[AMSET without the carriers' screening of phonons (r²SCAN's bands fitted to HSE06's, with spin-orbit coupling)] triberyllium diphosphide (space group P2_13), temperature: 300, bands: hse06, carriers: electrons, doping: 19: mobility of electrons at 300 K by AMSET = 138 cm²/(V s), mobility of electrons at 300 K by AMSET along the second-best axis = 138 cm²/(V s), share of polar phonons in the pure crystal's scattering of electrons at 300 K = 65 %, rate at which polar phonons scatter electrons in the pure crystal at 300 K = 12.0 per ps, mobility with 10¹⁹ electrons per cm³ at 300 K by AMSET = 64 cm²/(V s), conductivity with 10¹⁹ electrons per cm³ at 300 K by AMSET = 102 S/cm
[AMSET (r²SCAN's bands fitted to HSE06's, with spin-orbit coupling)] cubic barium metastannate (space group Pm-3m): mobility of electrons at 300 K by AMSET = 180 cm²/(V s), peak power factor with electrons at 300 K by AMSET = 2.9 μW/(cm K²), Seebeck coefficient with 10¹⁹ electrons per cm³ at 300 K by AMSET = -96 μV/K, peak figure of merit with electrons at 300 K for an assumed lattice = 0.08, mobility of electrons at 300 K by AMSET along the second-best axis = 180 cm²/(V s), rate at which polar phonons scatter electrons in the pure crystal at 300 K = 44.9 per ps [measured: electron mobility 180 cm²/(V s) (3e+18 carriers per cm³, 300 K, Hall mobility)]
[AMSET (r²SCAN's bands fitted to HSE06's, with spin-orbit coupling)] beryllium dihydride (space group P4_2/mnm), temperature: 300, bands: hse06, carriers: electrons, doping: 19: mobility of electrons at 300 K by AMSET = 193 cm²/(V s), mobility of electrons at 300 K by AMSET along the second-best axis = 244 cm²/(V s), share of polar phonons in the pure crystal's scattering of electrons at 300 K = 36 %, rate at which polar phonons scatter electrons in the pure crystal at 300 K = 5.7 per ps, mobility with 10¹⁹ electrons per cm³ at 300 K by AMSET = 148 cm²/(V s), conductivity with 10¹⁹ electrons per cm³ at 300 K by AMSET = 237 S/cm